Calculated properties

* GeAsSe glass (atomic ratio Ge:As:Se = 26:36:38): r²SCAN+rVV10 (remark: a learned potential made the glass) density 4.574 g/cm³, Young's modulus 24.844 GPa, mean coordination 2.877, mean bond length 2.443 Å, formation energy -0.052 eV/atom
* Al<sub>4</sub>Co<sub>2</sub>TaTi (P4mm), vanadium substitutional on Ta, 1 in every 4 substituted: r²SCAN+rVV10 substitution energy 0.2 eV
* Cu<sub>24</sub>Fe<sub>2</sub>O<sub>15</sub> (C2): r²SCAN+U bulk modulus 79 GPa
* CuAlTe<sub>2</sub> (copper aluminum ditelluride) (I-42d), temperature: 300, grain: 20, mass of: Al, mass: 69.7: Boltzmann equation in r²SCAN, with Al's mass set to 69.7 mean lattice thermal conductivity at 300 K by the Boltzmann equation in r2SCAN, with one element's mass changed 10.99 W/(m K), lattice thermal conductivity in its best direction at 300 K by the Boltzmann equation in r2SCAN, with one element's mass changed 11.08 W/(m K), lattice thermal conductivity in its worst direction at 300 K by the Boltzmann equation in r2SCAN, with one element's mass changed 10.94 W/(m K), ratio of the best direction's lattice thermal conductivity to the worst's at 300 K by the Boltzmann equation in r2SCAN, with one element's mass changed 1.01, mean lattice thermal conductivity with one isotope of each element at 300 K by the Boltzmann equation in r2SCAN, with one element's mass changed 11.17 W/(m K), mean width of the phonons, as a share of their frequency, at 300 K by the Boltzmann equation in r2SCAN, with one element's mass changed 1.05 %
* BeCs<sub>2</sub>Si (Cmcm): r2SCAN calculated band gap 0.9 eV
* La3Y5Se8 (R-3m): r²SCAN+rVV10 interband ε2 (0.5 eV) 14, interband ε2 (0.75 eV) 4.4, interband ε2 (1 eV) 2.6, interband ε2 (1.25 eV) 2.2, interband ε2 (1.5 eV) 2.1, interband ε2 (2 eV) 2.6
* Sc2TiO5 (Cmcm): r2SCAN density 3.62 g/cm³, cohesive energy 7.02 eV/atom
* RbBrO4 (Pnma): r2SCAN electron Frohlich coupling 6.60, mean longitudinal polar phonon 20 meV
* CuMg<sub>14</sub>NiO<sub>16</sub> (P4/mmm): r²SCAN+U (remark: without LO-TO splitting) highest zone-center phonon frequency 626 cm-1
* CoGeNS<sub>2</sub> (Pc): r²SCAN+rVV10 formation energy -0.3 eV/atom
* C<sub>2</sub>LiO<sub>2</sub> (C2/m), Cl substitutional on O, Wyckoff site 4h, x = 0, y = 0.26, z = 0.5, growth conditions giving the lowest defect formation energy: r²SCAN with HSE06 band edges (remark: further charges may be stable) formation energy with Fermi level in mid gap 1.73 eV
* VCuZnAl (P4mm): r2SCAN bulk modulus 126 GPa
* LaCr<sub>3</sub>(BO<sub>3</sub>)<sub>4</sub> (lanthanum chromium borate) (R32): r²SCAN+U shifted to the HSE06 gap refractive index at 589 nm (across c) 1.95, refractive index at 589 nm (along c) 1.87
* Ru<sub>2</sub>SnU<sub>2</sub> (P4/mbm): r2SCAN plasma frequency 2.73 eV, rms Fermi velocity 2.47 ×10⁵ m/s, resistivity times mean free path 20.0 ×10⁻¹⁶ Ω m², lowest plasma frequency 2.59 eV, highest plasma frequency 2.99 eV, resistivity times mean free path along best axis 14.3 ×10⁻¹⁶ Ω m²
* CaAu4InGa2 (R-3m): r2SCAN elastic constant (C11) 130 GPa, elastic constant (C12) 80.0 GPa, elastic constant (C13) 67.9 GPa, elastic constant (C33) 62.7 GPa, elastic constant (C44) 21.3 GPa, elastic constant (C14) -6.9 GPa
* BaLaAgTe2Se (Cmcm): r²SCAN+rVV10 bulk over shear modulus 1.75, longitudinal sound speed 3.46 km/s, transverse sound speed 1.97 km/s, mean sound speed 2.19 km/s, Debye temperature 206 K, minimum lattice thermal conductivity 0.41 W/(m K)
* P<sub>3</sub>SbSe<sub>2</sub>Y<sub>6</sub> (C2/m): r2SCAN plasma frequency 3.88 eV, rms Fermi velocity 6.88 ×10⁵ m/s, resistivity times mean free path 23.4 ×10⁻¹⁶ Ω m², lowest plasma frequency 3.46 eV, highest plasma frequency 4.11 eV, resistivity times mean free path along best axis 20.8 ×10⁻¹⁶ Ω m²
* Zn3As2 (P42/nmc), on the r2SCAN structure: DD-r²SCANH (remark: without spin–orbit coupling, which may invert its bands) calculated band gap 0.6 eV; vs observed: Zn3As2 (phase not stated): band gap = 0.9 eV
* Be2Ge2As3P (C2), interstitial H: r²SCAN with HSE06 band edges transition level above valence band (+1/-1) 0.93 eV, transition level below conduction band (+1/-1) 0.40 eV
* AlCu<sub>3</sub>Ga<sub>4</sub>Y<sub>2</sub> (P-4m2): r2SCAN unscreened plasma energy of free electrons 5.39 eV, least unscreened plasma energy over polarisations 4.70 eV, lowest plasmon 14.26 eV, sunlight absorbed by an opaque piece 40 %, daylight through a 10 nm film 27 %, width of hyperbolic range 0.00 eV
* NdS<sub>6</sub>Tm<sub>3</sub> (P2<sub>1</sub>/m): HSE06 (remark: 4f levels left out) calculated least direct gap 1.39 eV, calculated band gap with spin-orbit coupling 1.37 eV
* Co<sub>3</sub>NiTa<sub>4</sub>Ti<sub>8</sub> (I4/mmm): EAM (force field) bulk modulus 125 GPa
* barite-type barium chromate: revTPSS volume 15 Å³/atom; vs observed: volume = 15.38 Å³/atom (diffraction)
* RhTaV<sub>2</sub> (Ama2): r2SCAN shear modulus 112 GPa, Young's modulus 288 GPa, Poisson ratio 0.29, density 10.9 g/cm³, hydrostatic bulk modulus 232 GPa, universal anisotropy index 0.40